1. δ-HAlO2 (space group Pmn21), under biaxial strain of +1.5% in the (001) plane: GGA-PBEsol Poisson's ratio (Hill) 0.161, speed of sound (longitudinal, polycrystalline) 10.01 km s⁻¹, transverse acoustic velocity v_T in polycrystalline form 6.362 km s⁻¹, θ_D from elastic constants 1082 K [measured: unstrained HAlO2 (Pmn21): longitudinal speed of sound 10.04 km/s (single crystal, 295 K, Brillouin scattering), transverse speed of sound 6.41 km/s (single crystal, 295 K, Brillouin scattering)]
2. rock salt SrTe: GGA-PBEsol Poisson's ratio (Hill) 0.247, speed of sound (longitudinal, polycrystalline) 3.622 km s⁻¹, transverse acoustic velocity v_T in polycrystalline form 2.101 km s⁻¹, θ_D from elastic constants 209.9 K
3. B1 NaBr: GGA-PBE Poisson's ratio (Hill) 0.258, speed of sound (longitudinal, polycrystalline) 3.340 km s⁻¹, transverse acoustic velocity v_T in polycrystalline form 1.907 km s⁻¹, θ_D from elastic constants 209.3 K [measured: Poisson's ratio 0.26 (cubic, 293 K, polycrystal average from single-crystal data), longitudinal speed of sound 3.33 km/s (rock salt, 300 K, Hill average of single-crystal elastic constants, ultrasonic pulse), transverse speed of sound 1.885 km/s (298 K), Debye temperature 225 K (cubic, single crystal)]
4. rock salt RbF (space group Fm-3m): SCAN Poisson's ratio (Hill) 0.303, speed of sound (longitudinal, polycrystalline) 3.633 km s⁻¹, transverse acoustic velocity v_T in polycrystalline form 1.930 km s⁻¹, θ_D from elastic constants 228.9 K [measured: Poisson's ratio 0.303 (rock salt, single crystal, 300 K, Hill average from single-crystal constants, ultrasonic pulse), longitudinal speed of sound 3.42 km/s (rock salt, polycrystal), transverse speed of sound 1.828 km/s (rock salt, 295 K, Hill average of single-crystal constants, ultrasonic pulse), Debye temperature 216 K (NaCl structure, 298 K, from Debye-Waller factors, X-ray/neutron diffraction or Mossbauer)]
5. Li (space group Im-3m): GGA-PBE Poisson's ratio (Hill) 0.359 [measured: Poisson's ratio 0.362]
6. fluorite-type SrCl2: LDA Poisson's ratio (Hill) 0.333, speed of sound (longitudinal, polycrystalline) 4.463 km s⁻¹, transverse acoustic velocity v_T in polycrystalline form 2.232 km s⁻¹, θ_D from elastic constants 250.5 K [measured: Poisson's ratio 0.327 (fluorite, single crystal, 298 K, isotropic Hill average from single-crystal elastic constants, Brillouin scattering), longitudinal speed of sound 4.284 km/s (fluorite, single crystal, 298 K, isotropic Hill average from single-crystal elastic constants, Brillouin scattering), transverse speed of sound 2.173 km/s (fluorite, single crystal, 298 K, isotropic Hill average from single-crystal elastic constants, Brillouin scattering), Debye temperature 236.7 K (fluorite, 298 K, from elastic constants, from Hill average velocities, Brillouin scattering elastic constants)]
7. NaCl-type BaS, at 1.5 GPa: GGA-PBEsol Poisson's ratio (Hill) 0.282, speed of sound (longitudinal, polycrystalline) 4.427 km s⁻¹, transverse acoustic velocity v_T in polycrystalline form 2.439 km s⁻¹, θ_D from elastic constants 258.2 K
8. cubic NaI (space group Fm-3m): LDA Poisson's ratio (Hill) 0.281, speed of sound (longitudinal, polycrystalline) 2.946 km s⁻¹, transverse acoustic velocity v_T in polycrystalline form 1.626 km s⁻¹, θ_D from elastic constants 172.2 K [measured: Poisson's ratio 0.274 (298.15 K), longitudinal speed of sound 2.731 km/s (NaCl structure, polycrystal, derived from elastic constants and density, VRH average), transverse speed of sound 1.518 km/s (NaCl structure, polycrystal, derived from elastic constants and density, VRH average), Debye temperature 164 K (cubic, single crystal)]
9. AlSb: PBEsol+D3(BJ) Poisson's ratio (Hill) 0.283, Vickers hardness (empirical model) 4.446 GPa, speed of sound (longitudinal, polycrystalline) 4.759 km s⁻¹, transverse acoustic velocity v_T in polycrystalline form 2.619 km s⁻¹, θ_D from elastic constants 283.6 K [measured: Poisson's ratio 0.33 (zincblende), Knoop hardness 4 GPa, longitudinal speed of sound 4.85 km/s (298 K), transverse speed of sound 2.84 km/s, Debye temperature 292 K (zincblende, 300 K)]
10. rock-salt ScP (space group Fm-3m): GGA-PBEsol Poisson's ratio (Hill) 0.231, speed of sound (longitudinal, polycrystalline) 7.493 km s⁻¹, transverse acoustic velocity v_T in polycrystalline form 4.432 km s⁻¹, θ_D from elastic constants 557.2 K
11. elpasolite AlNaK2F6: GGA-PBEsol Poisson's ratio (Hill) 0.249, speed of sound (longitudinal, polycrystalline) 5.494 km s⁻¹, transverse acoustic velocity v_T in polycrystalline form 3.178 km s⁻¹, θ_D from elastic constants 442.4 K
12. zinc-blende CdTe (space group F-43m), +1.5% biaxial strain in the (001) plane: GGA-PBEsol Poisson's ratio (Hill) 0.341, speed of sound (longitudinal, polycrystalline) 3.196 km s⁻¹, transverse acoustic velocity v_T in polycrystalline form 1.568 km s⁻¹, θ_D from elastic constants 160.8 K [measured: unstrained CdTe (F-43m): longitudinal speed of sound 3.08 km/s, Debye temperature 162 K; unstrained CdTe (zincblende, F-43m): Poisson's ratio 0.41, transverse speed of sound 1.7 km/s (300 K)]
13. cubic BAs: LDA Poisson's ratio (Hill) 0.141, Vickers hardness (empirical model) 20.45 GPa, speed of sound (longitudinal, polycrystalline) 7.762 km s⁻¹, transverse acoustic velocity v_T in polycrystalline form 5.018 km s⁻¹, θ_D from elastic constants 693.1 K [measured: Poisson's ratio 0.22 (cubic), microindentation hardness 19 GPa, Debye temperature 800 K (zincblende)]
14. B1 SrO: PET-OMAD-S (machine-learned potential) Poisson's ratio (Hill) 0.239, speed of sound (longitudinal, polycrystalline) 5.641 km s⁻¹, transverse acoustic velocity v_T in polycrystalline form 3.304 km s⁻¹, θ_D from elastic constants 425.7 K [measured: Poisson's ratio 0.212 (rock salt, single crystal, 300 K, Hill average from single-crystal constants, ultrasonic pulse), longitudinal speed of sound 5.761 km/s (240 K, Hill average of single-crystal elastic constants), transverse speed of sound 3.43 km/s (rock salt, single crystal, 300 K, Hill average from single-crystal constants, ultrasonic pulse), Debye temperature 446 K (rock salt, calorimetric, from very high temperature heat capacity)]
15. zinc blende ZnO: GGA-PBEsol Poisson's ratio (Hill) 0.379, speed of sound (longitudinal, polycrystalline) 5.886 km s⁻¹, transverse acoustic velocity v_T in polycrystalline form 2.602 km s⁻¹, θ_D from elastic constants 384.2 K [measured: ZnO (P63mc): longitudinal speed of sound 5.96 km/s (Voigt-Reuss-Hill average of measured elastic constants), transverse speed of sound 2.84 km/s (Voigt-Reuss-Hill average of measured elastic constants); ZnO (wurtzite, P63mc): Poisson's ratio 0.357 (single crystal, 293 K, Hill average from single-crystal constants, ultrasonic pulse), Debye temperature 415.8 K (single crystal, 293 K, from elastic constants, ultrasonic pulse)]
16. cubic BiCs3 (space group Fm-3m): GGA-PBEsol Poisson's ratio (Hill) 0.292